DFT results

When wurtzite-kesterite Cu2ZnSiS4 is calculated with r2SCAN, the calculated energy band gap is 2.13 eV. In the lab, Cu2ZnSiS4 (orthorhombic, wurtzite-derived, Pmn21) shows a band gap of 3.04 eV. We ran HSE12s on a (0001) slab of rhombohedral Ti-W compound Ti3W4 (R-3m) (film thickness 6.3 Å) and found that its calculated energy band gap is 0.00 eV. When LaY2O4 (Cmcm) (+1.5% biaxial strain in the (001) plane) is calculated with HISS, the calculated energy band gap is 0.00 eV. We ran r2SCAN on orthorhombic palladium platinum scandium oxide (PdPt3Sc4O14) (Pmna) and found that its calculated energy band gap is 1.73 eV. We ran LDA+U on monoclinic praseodymium cobalt carbide (PrCoC2) (Cc) and found that its calculated energy band gap is 0.00 eV. We ran HSE06 on monoclinic tantalum oxide (Ta2O5) (P2/m) and found that its calculated energy band gap is 3.89 eV. When Ta2O5 (phase not stated) is measured, the band gap is 3.9 eV. We ran HSE06 on ZnO (F-43m) (-0.8% biaxial strain in the (110) plane) and found that its calculated energy band gap is 2.22 eV. Measurements on unstrained ZnO (zinc blende, F-43m) find a band gap of 3.27 eV. We ran HISS on monoclinic SnHfS2Se2 (C2) (lattice parameters set to SnPtS2Se2 values) and found that its calculated energy band gap is 0.00 eV. When tetragonal Cs-In-Ga compound Cs3InGa8 (I-4m2) is calculated with HSE06, the calculated energy band gap is 0.56 eV. We ran HSE06 on YVO2(SeO3)2 (Aem2) and found that its calculated energy band gap is 2.54 eV. When it is measured, the band gap is 2.7 eV (powder, UV-vis diffuse reflectance). We ran optB88-vdW on triclinic Hf3STe4Se (P1) and found that its calculated energy band gap is 0.00 eV. When monoclinic MgPb5SSe5 (P2/m) (under biaxial strain of +3% in the (001) plane) is calculated with r2SCAN, the calculated energy band gap is 0.60 eV. When monoclinic sodium aluminum selenide (NaAlSe2) (C2/c) is calculated with HSE06, the calculated energy band gap is 3.58 eV. When Cs2CeAg2Se4 (C2/m) is calculated with HSE06, the calculated energy band gap is 1.17 eV. We ran r2SCAN on orthorhombic Y4GeTe3 (Cmmm) and found that its calculated energy band gap is 0.00 eV. When cubic Ca-La-Pd compound CaLa3Pd4 (Im-3m) is calculated with r2SCAN, the calculated energy band gap is 0.00 eV. We ran HSE06 on monoclinic potassium zinc hydride (K2Zn3H8) (Pc) and found that its calculated energy band gap is 4.96 eV. When triclinic CaMn2(P2O7)2 (P1) is calculated with HSE06, the calculated energy band gap is 3.05 eV. When Ti3Co5 (Im-3m) is calculated with r2SCAN, the calculated energy band gap is 0.00 eV. When SrCu2O2 (I41/amd) (-1% uniaxial strain along [001]) is calculated with B1WC, the calculated energy band gap is 3.13 eV. Measurements on unstrained SrCu2O2 (I41/amd) find a band gap of 3.3 eV (298 K). When monoclinic Ra2SiO4 (C2/m) is calculated with HSE06, the calculated energy band gap is 5.30 eV. We ran HSE06 on DyBiBr6 (R3) (remark: 4f levels left out) and found that its calculated energy band gap is 4.50 eV. We ran HSE06 on orthorhombic CdSiP2 (Pna21) and found that its calculated energy band gap is 2.32 eV. As measured, CdSiP2 (I-42d) has a band gap of 2.2 eV. When monoclinic ordered AgAl0.5In0.5O2 (P2/m) is calculated with SCAN, the calculated energy band gap is 1.19 eV.